Simulation summary

DFT-r2SCAN gives BaAs2O6 (space group P-31m) an atomic volume of 14 Å3/atom. DFT-r2SCAN predicts that Pd20Y3Ge6 (space group Fm-3m) has an enthalpy of formation of -0.7 eV/atom. DFT-r2SCAN predicts that CsTl2Sc3F12 (space group R-3m) has an energy separation between the two highest valence bands of 0.26 eV. r2SCAN + spin-orbit coupling gives hole carriers in CaK3HP2O8 (space group C2/m) a S (300 K, doping 1e+18 cm⁻³) of 680 μV/K, a S (300 K, doping 1e+19 cm⁻³) of 482 μV/K, a S (300 K, doping 1e+20 cm⁻³) of 286 μV/K and a S (300 K, doping 1e+21 cm⁻³) of 118 μV/K. r2SCAN+U predicts that CaFe3Si2O9H (space group P2_1/c) has an electron occupation of the 2p subshell per oxygen atom of 5.2 and an O 2p-band center vs. VBM (occupied states) of -4.50 eV. r2SCAN + spin-orbit coupling gives ordered Cs0.5Rb1.5S (space group P-4m2) a spin-orbit-induced spin splitting in the valence band of 0.00 meV, a VB spin-splitting coefficient α of 0.05 eV Å and a spin-orbit-induced spin splitting in the conduction band of 0.00 meV. DFT-r2SCAN predicts that columbite magnesium niobate has an atomic volume of 11 Å3/atom. Measurements on it find a volume of 11.31 Å³/atom (diffraction). DFT-r2SCAN predicts that CoYLa2 (space group Pnma) has a density ρ of 6.11 g/cm3, an energy above the convex hull of competing phases of 68 meV/atom, a cohesive energy of the solid of 4.17 eV/atom and a density of states at the Fermi energy of 0.95 per eV per atom. r2SCAN+rVV10 predicts that MgTe (space group R-3m) has an energy separation between the two highest valence bands of 0.49 eV. MACE-MPA-0 (machine-learned potential) gives substitutional Ga on the Co site (10-fold site) in Co2NiGe2 (space group Pmma) (1 in 12) an energy of substitution of 0.5 eV. DFT-r2SCAN gives SrZnV2O7 (space group P21/c) an energy separation between the two highest valence bands of 0.00 eV. HSE06 + spin-orbit coupling gives hole carriers in cadmium(II) bromide (space group P6_3mc) a S (600 K, doping 1e+18 cm⁻³) of 772 μV/K, a S (600 K, doping 1e+19 cm⁻³) of 573 μV/K, a S (600 K, doping 1e+20 cm⁻³) of 376 μV/K and a S (600 K, doping 1e+21 cm⁻³) of 188 μV/K. r2SCAN+U+rVV10 predicts that Cs2RbMnCl6 (space group I4/mmm) has an electron occupation of the 5p subshell per cesium atom of 6.0, a Cs 5p-band center vs. VBM (occupied states) of -6.97 eV, an electron occupation of the 4p subshell per rubidium atom of 6.0, a Rb 4p-band center vs. VBM (occupied states) of -9.32 eV, an electron occupation of the 3d subshell per manganese atom of 5.0 and a Mn 3d-band center vs. VBM (occupied states) of -3.92 eV. DFT-r2SCAN gives Au at a substitutional site complexed with a vanadium interstitial in silicon a (2+/1+) defect level above the top of the valence band of -0.13 eV, a (1+/0) defect level above the top of the valence band of 0.13 eV and an acceptor ionization energy (0/1-) of 0.58 eV. r2SCAN shifted to the HSE06 gap predicts that stannite CuZn2GaSe4 (space group I-42m) has an index of refraction at 589 nm for light polarized perpendicular to the c-axis of 2.94 and an index of refraction along c at a wavelength of 589 nm of 2.86. DFT-PBEsol predicts that Au2Ta (space group I4/mmm) has a N(E) within ~0.2 eV of EF of 0.687 states/eV per atom and an avg. Fermi velocity vF of 3.858 10⁵ m/s. DFT-r2SCAN predicts that ZnMgGeO4 (space group P4_122) (at 300 K) has a Λ_median of heat-carrying phonons of 140 nm, a median phonon group velocity (heat-carrying modes) of 4.2 km s⁻¹ and a median lifetime of the phonons responsible for heat conduction of 27 ps. r2SCAN with HSE06 band edges predicts that substitutional N on the O site in MgTeO4 (space group P2/c) (site 4g at 0.28 0.4 0.07) (remark: further charges may be stable) has an acceptor ionization energy (0/1-) of 2.40 eV and a (0/1-) defect level below the bottom of the conduction band of 1.22 eV. DFT-r2SCAN gives InCu3Ba2Ge4 (space group P-4m2) a nearest-neighbour bond length d(Cu–Ge) of 2.54 Å, a nearest-neighbour bond length d(In–Ge) of 2.72 Å and a nearest-neighbour bond length d(Ba–Ge) of 3.36 Å. DFT-r2SCAN gives Ga4AuCu (space group P4/mmm) an upper limit of the phonon spectrum of 222 cm-1, a ⟨ωph⟩ of 134 cm-1, a Debye temperature from the first moment of the phonon density of states of 257 K, a largest phonon DOS gap of 0 cm-1, an E_ZPE of 24.9 meV/atom and a mass-specific isochoric heat capacity at 298 K of 0.267 J/(g K). r2SCAN+rVV10 shifted to the HSE06 gap gives Pd3K2Te4 (space group Fmmm) a theoretical absorption onset relative to the band gap of 0.38 eV, an optical absorption edge at 10 μm⁻¹ (direct transitions only) of 1.55 eV, an absorption coefficient at 589 nm from direct transitions of 34 per μm and an ideal solar cell efficiency for a 0.5 μm thick absorber with direct absorption only of 14.7 %. DFT-r2SCAN gives Ti4ZnC2S (space group P-6m2) an intraband plasma frequency of 3.32 eV, an rms electron group velocity at EF of 4.02 ×10⁵ m/s, an electrical resistivity times electron MFP of 18.9 ×10⁻¹⁶ Ω m², a lowest plasma frequency ωp of 1.53 eV, a largest principal value of ωp of 3.92 eV and a product of bulk resistivity and mean free path (ρ0λ) along the optimal axis of 13.9 ×10⁻¹⁶ Ω m². DFT-r2SCAN predicts that Sn2Mg3Sr (space group C2/m) has an atomic volume of 27 Å3/atom. DFT-HSE06 predicts that monoclinic digallium triselenide has a theoretical Eg of 2.1 eV. Experimentally, it has a band gap of 2.04 eV (β, 77 K, indirect, electroabsorption).